Computed values

- CsGdS2 in R-3m, at 300 K: r2SCAN+rVV10 lattice thermal conductivity (a) 4.3 W/(m K), lattice thermal conductivity (b) 4.3 W/(m K), lattice thermal conductivity (c) 2.8 W/(m K)
- Lu6 Np1 O12 in R-3: r2SCAN shifted to the HSE06 gap refractive index at long wavelengths 2.04, electronic permittivity 4.17, refractive index at 589 nm 2.09, birefringence at long wavelengths 0.045, birefringence at 589 nm 0.048, Abbe number 31
- CsAgCdS2 in I-4m2: BLYP shear modulus (Hill average) 10.09 GPa, Young's modulus (Hill average) 26.25 GPa, elastic constant C11 51.54 GPa, elastic constant C12 9.67 GPa, elastic constant C13 11.41 GPa
- O4 Ti1 V1 in Cmmm: r2SCAN+U electron density of states mass 4.1 m_e, effective density of conduction states at 300 K 2.1e+20 per cm³, distance to the next conduction band of its spin 0.00 eV, hole mass 2.8 m_e, hole density of states mass 6.7 m_e, effective density of valence states at 300 K 4.4e+20 per cm³
- Pb3CdSn2Te6 in Pm, neutral O interstitial, 24-atom cell, from the pure elements: DFT (r2SCAN) formation energy -0.27 eV
- YGeH in Cmcm: DFT (r2SCAN) net magnetic moment 0.00 μB per atom
- Cu1 Te2 Ti6 in P-62m: HISS volume 17.2 Å³ per atom
- rutile MnF₂ in P4₂/mnm: BEEF-vdW elastic constant C33 146 GPa, elastic constant C44 27.1 GPa, elastic constant C66 61.0 GPa [lab value: C33 169.1 GPa (single crystal, 200 K, ultrasonic velocity), C44 30.9 GPa (295 K, average of earlier room-temperature measurements), C66 74.42 GPa (single crystal, 200 K, ultrasonic velocity)]
- As4 Ca3 In2 in C2/c: r2SCAN+rVV10 formation energy -0.98 eV per atom
- Cs1 H2 I4 Rb1 in I422: PET-MAD-S 1.6 (machine-learned potential) volume 40.1 Å³ per atom
- Ca3 Ge2 In3 Rh1 in P-62m: DFT (r2SCAN) interband ε2 (0.5 eV) 8.3, interband ε2 (0.75 eV) 18, interband ε2 (1 eV) 24, interband ε2 (1.25 eV) 24, interband ε2 (1.5 eV) 23, interband ε2 (2 eV) 21
- Bi1 Pt2 Y2 in P4/mbm, (1 0 0) surface, thickness t = 15.8 Å: r2SCAN+SOC (remark: doubtful) density of states within about 0.2 eV of the Fermi level 0.426 states/eV per atom